First-principles data

crystal & space group & case & method & remark & result & experiment \\
\hline
IrO2 (110) [P4_2/mnm]/K2HgO2 (001) [I4/mmm] interface & - & - & r²SCAN+rVV10 & this method failed a lab check: work of separation & work of separation 0.552 J/m² & - \\
TeBr2 & P1, no. 1 & scheme: MBD, parts: chains & the tool for HSE06 with many-body dispersion & - & binding energy of chains in HSE06 without a dispersion term 1 meV/Å & - \\
Li2ZnGe & F-43m, no. 216 & - & AM05 & - & volume 14.0 Å³ per atom & volume = 14.28 Å³/atom (diffraction) \\
Th6IrCl15 & Im-3m & - & r²SCAN+rVV10 & - & energy above hull 6 meV/atom; cohesive energy 5.28 eV/atom; density 4.97 g/cm³; formation energy with spin-orbit coupling -2.303 eV/atom & - \\
HgCdS2 & I-42d & - & r²SCAN+rVV10 & - & distance to the next valence band 0.00 eV & - \\
Sc3BS6 & Cmc2_1, no. 36 & - & r2SCAN & - & electrons per atom (filled shells, Sc 3d) 1.6; electrons per atom (filled shells, B 2p) 2.3; electrons per atom (filled shells, S 3p) 4.7; band centre from the valence band top (filled shells, S 3p) -2.52 eV & - \\
LiInTe2 & Pna2_1, no. 33 & - & r²SCAN+rVV10 & - & electrons per atom (filled shells, In 5s) 1.1; band centre from the valence band top (filled shells, In 5s) -5.61 eV; electrons per atom (filled shells, In 5p) 1.7; electrons per atom (filled shells, Te 5s) 1.7; band centre from the valence band top (filled shells, Te 5s) -10.31 eV; electrons per atom (filled shells, Te 5p) 4.6 & - \\
LaMn2Pt3 & P6/mmm, no. 191 & - & r2SCAN & - & states at Fermi level with spin-orbit coupling 0.39 per eV per atom; cohesive energy with spin-orbit coupling 5.13 eV/atom & - \\
Hf2CrMn3 & R-3m, no. 166 & biaxial ε∥ = +2.4%, (10-10) plane & AM05 & - & density of states within about 0.2 eV of the Fermi level 1.031 states/eV per atom; spin polarisation near the Fermi level 33.71 %; largest spin moment on one atom 1.067 μB & - \\
Zn15SnGe16As8P24 & P1 & no spin & r²SCANh & - & energy of formation -0.24 eV per atom & - \\
Tc3H & R-3c & - & r2SCAN & - & density 11.02 g/cm³; energy above competing phases 24 meV/atom; states at Fermi level 0.64 per eV per atom & - \\
AgZn3GaS5 & P1 & Zn vacancy, site 1a at 0.01 0.79 0.41 & r²SCAN with HSE06 band edges & further charges may be stable & unpaired electrons (charge +2) 0.00; unpaired electrons (charge 0) 0.00; unpaired electrons (charge -1) 1; unpaired electrons (charge -2) 0.00 & - \\
Pt8As & I4/mmm, no. 139 & - & r2SCAN & - & mean interband ε2 from 800 to 2500 nm 70 & - \\
TiIr2 & C2/m, no. 12 & - & r2SCAN & - & density 16.46 g/cm³; energy above competing phases 42 meV/atom; cohesive energy 7.12 eV/atom; states at Fermi level 0.46 per eV per atom & - \\
C6H20FeN14O8 & P-1, no. 2 & - & r²SCAN+rVV10 & - & energy above hull 207 meV/atom; cohesive energy 4.26 eV/atom; density 1.77 g/cm³ & - \\
thortveitite (Sc2Si2O7) & C2/m, no. 12 & oxygen vacancy, Wyckoff 2c, x = 0, y = 0, z = 0.5, in the chemical potential limit that most favors the defect & r²SCAN with HSE06 band edges & further charges may be stable & formation energy with Fermi level in mid gap -0.30 eV & - \\